Computed values

formula & symmetry & experiment & functional & atomic volume [A^3/atom] \\
\hline
CaCoP2O7 & P-1 & volume 11.65 Å³/atom (diffraction) & r²SCAN+U & 11.4 \\
NaTbO$_{2}$ & R-3m, rhombohedral & - & SevenNet-0 (machine-learned potential) & 14.5 \\
U2PN2 & P-3m1 & - & r²SCAN & 16.5 \\
NbV2Ge6 & C222 & - & GGA-PBEsol & 14.9 \\
YPdGe3 & Cmmm & - & r²SCAN & 19.6 \\
Sn$_{2}$Pt$_{2}$S$_{6}$TeSe & Cm, monoclinic & - & rVV10 & 23.0 \\
Pt$_{6}$InSb & P4/mmm, tetragonal & - & r²SCAN & 16.4 \\
L10 FePd & P4/mmm & - & r²SCAN & 13.7 \\